DFT results

With DD-RSH-CAM with spin-orbit coupling, we obtain for orthorhombic PdS2 (space group Pbca) (on the r2SCAN structure) a computed band gap of 1.37 eV. Experiment gives it a band gap of 0.7 eV. With r²SCAN, we obtain for Sr3FeN3 (space group P63/m) (T = 600 K) a cubic forces at classical thermal displacements percent of harmonic of 28, a four phonon percent of heat carrying phonons scattering of 12 and a tunnelling percent of conductivity of 10. With PBEsol, we obtain for BaAuZnIn (space group R3m) a lowest optical phonon at the zone centre (negative if imaginary) of 62.61 cm⁻¹, a resistivity from phonons at 300 K (in the basal plane) of 41.56 μΩ cm, a resistivity from phonons at 300 K (along c) of 122.4 μΩ cm, an electron-phonon coupling constant λ of 0.873 and an electrons' mean free path at 300 K of 4.170 nm. Calculations on WTiSi3C5 (space group P3m1) with r²SCAN yield a lattice constant a of 3.129 Å, a lattice constant c of 13.46 Å and a density of 5.469 g/cm³. Calculations on the (21-30) surface of Rb2PdC2 (space group P-3m1) (ending in Rb over PdC2) with r²SCAN yield a filled surface states above valence top of 0.79 eV and a tensile surface stress averaged over directions of 0.2 N/m. With r²SCAN, we obtain for the (11-20) surface of AuCuSn2 (space group R-3) (7.3 Å film) a work function of 4.42 eV. With r²SCAN+U, we obtain for Mn13Al4Sb2Si2O28 (space group C2/m) a volume of 11.7 Å³/atom. As measured, Mn13Al4Sb2Si2O28 (C2/m) has a volume of 11.74 Å³/atom (diffraction). Calculations on C4H24B2MgN4 (space group P21212) with r²SCAN+rVV10 yield an energy of formation of -0.27 eV/atom.